Formula  Symmetry  Case  Functional  Remark  Result  experimental value
PtCu3  Cmmm  -  LDA  -  wavenumber of the lowest-lying optical phonon at the Brillouin zone centre (negative if imaginary) 81.65 cm-1  -
Co₂Cu₃Al₄  No. 47  -  PET-OMat-S (machine-learned potential)  -  mean atomic volume 15 Å^3/atom  -
IrSi  Pmmn  on the lattice of NiSi  r2SCAN  -  average nearest-neighbor distance 2.227 Å; mean bond length between the Ir site and its 10 nearest neighbours 2.504 Å  -
TiSi (titanium monosilicide)  No. 123  -  LDA  -  wavenumber of the lowest-lying optical phonon at the Brillouin zone centre (negative if imaginary) 232.5 cm-1  -
amorphous Zr1O1.22N0.52 on 4H-SiC  -  -  r2SCAN with hybrid band edges  a learned potential made the glass  valence band step from Zr₁O₁.₂₂N₀.₅₂ to 4H-SiC 1.20 eV  -
Co₂NiSn  No. 123  -  PBEsol  doubtful: it relaxed to a cell whose proportions differ from the given one's by over 8%; without LO-TO splitting  highest optical phonon frequency at Γ 273 cm-1  -
Sr₈Ag₂Zn  No. 8  -  r2SCAN  -  spontaneous magnetization 0.009 T; spin polarization at EF -28 %  -
Ti₃NiRu₂  No. 123  -  r2SCAN  -  mean Ti Bader volume 9.5 Å³; mean Ni Bader volume 16.5 Å³; mean Ru Bader volume 19.9 Å³  -
Ti₃GaO  No. 63  -  r2SCAN  -  formation energy per atom -1.5 eV/atom  -
CoRu3Si4  Im-3m  -  r2SCAN  -  G 95 GPa; elastic modulus 254 GPa  -
La3Fe2O7  I4/mmm  -  r2SCAN-L  -  electronic DOS in a window of about ±0.4 eV centered on the Fermi energy 0.465 states/eV per atom; spin polarization near the Fermi level -55.59 %; max. atomic spin moment ms 3.172 Bohr magnetons  -
Fe₅NiRh₆  No. 65  -  r2SCAN  -  nearest-neighbour Fe–Rh distance 2.56 Å; nearest-neighbour Ni–Rh distance 2.60 Å  -
Fe₃CoPtNi₃  No. 69  -  MACE-MPA-0 (machine-learned potential)  -  formation energy per atom -0.1 eV/atom  -
SrNi2RhGa4  R-3m  -  r2SCAN  -  absorption cross section per unit volume of a small sphere in water from 400 to 700 nm 23 μm²/μm³; absorption cross section per unit volume of a small sphere in water from 700 to 1350 nm 5.5 μm²/μm³  -
ScPdZnIn  No. 216  -  r2SCAN  -  formation energy per atom -0.6 eV/atom  -
Bi₇O₅F₁₁  No. 5  -  PBE0  it relaxed far from the starting structure  calculated Eg (direct) 6.07 eV  band gap = 4.05 eV (UV-vis diffuse reflectance)
YMn₈Fe₄(201̄)  No. 8  terminated by 2 Mn, with Mn beneath  r2SCAN  -  work function φ 3.9 eV  -
ScHfTaO₆  No. 102  -  r2SCAN + spin-orbit coupling  -  VB spin splitting 0.00 meV; conduction-band spin splitting Δc 14 meV  -
Ti₅TaC₅  No. 12  -  r2SCAN  -  absorption cross section per unit volume of a small sphere in water from 400 to 700 nm 14 μm²/μm³; absorption cross section per unit volume of a small sphere in water from 700 to 1350 nm 5.2 μm²/μm³  -
C₁₂H₁₄Cu₃N₁₆O₆  No. 2  -  r2SCAN+rVV10  -  mean atomic volume 10 Å^3/atom  -
Y₂AgIn  No. 123  -  r2SCAN  -  unscreened intraband plasma energy 3.77 eV; lowest unscreened intraband plasma energy over electric-field directions 3.66 eV; position of the lowest plasmon resonance 11.86 eV; Q_LSP (−ε′/ε″) at 633 nm 0.13; percentage of solar radiation absorbed by an opaque slab 46 %; visible transmittance T_vis at a film thickness of 10 nm 29 %  -
Mn₃Si₂Te₆ (manganese silicon telluride)  No. 163  -  r2SCAN+rVV10  -  electron occupation of the 3d subshell per manganese atom 5.4; mean energy of the filled manganese 3d states measured from the valence band edge -3.33 eV; electron occupation of the 3p subshell per silicon atom 2.5; electron occupation of the 5s subshell per tellurium atom 1.8; mean energy of the filled tellurium 5s states measured from the valence band edge -11.31 eV; electron occupation of the 5p subshell per tellurium atom 4.6  -
Ba₂Mn(BO₃)₂  No. 166  temperature: 300 K  r2SCAN+U  -  phonon thermal conductivity 1.4 W/(m K); lattice thermal conductivity without isotope scattering 1.5 W/(m K); lattice thermal conductivity including grain-boundary scattering (100 nm grains) 1.4 W/(m K); phonon thermal diffusivity 0.64 mm²/s; isochoric heat capacity per unit volume 2.26 MJ/(m³ K); anharmonic linewidth/frequency (heat-capacity-weighted, %) 6.4  -
MnTe₅F  No. 2  -  HSE06  -  total magnetic moment per atom 0.6 Bohr magnetons per atom  -
anti-Th3P4-type Pr₄Bi₃(100)  -  Bi-terminated, with 2 Pr beneath  r2SCAN+rVV10  -  work function φ 3.5 eV  -
Cu15Ti2V3S20  P-42m  -  r2SCAN  -  spontaneous magnetization 0.017 T; spin polarization at EF -40 %  -
SiAsSe3  R-3  -  r2SCAN+rVV10  -  highest phonon frequency ω_max 546 cm-1; first moment of the normalized phonon density of states 182 cm-1; Debye temperature from the mean phonon frequency 349 K; maximum phonon gap width Δω_max 124 cm-1; zero-point energy 33.9 meV per atom; specific heat at constant volume at 298 K 0.336 J/(g K)  -
Cs2Au2TeSe5  C2  -  HSE06  doubtful: it includes the strain energy of another functional's geometry  ΔH_mix relative to CsAuSe₃ (C2/c) and CsAuTe₃ (C2/c) -8.605 meV per atom  -
CuPH2Se4  P1  -  r2SCAN  -  me* 1.50 mₑ  -
Hf₄Ru₃Zn  No. 47  -  r2SCAN  -  real relative permittivity (n² − k²) at 633 nm 2.0; ε″(633 nm) 29  -
PdTe (palladium monotelluride)  No. 166  -  HSE06  -  calculated band gap Eg 0.0 eV  PdTe (NiAs type, P63/mmc): band gap = 0 eV (a metal, no gap)
Ga₈Ge  No. 69  -  r2SCAN  -  width of the hyperbolic frequency range 0.00 eV; ⟨ε2^inter⟩ (800–2500 nm) 82  -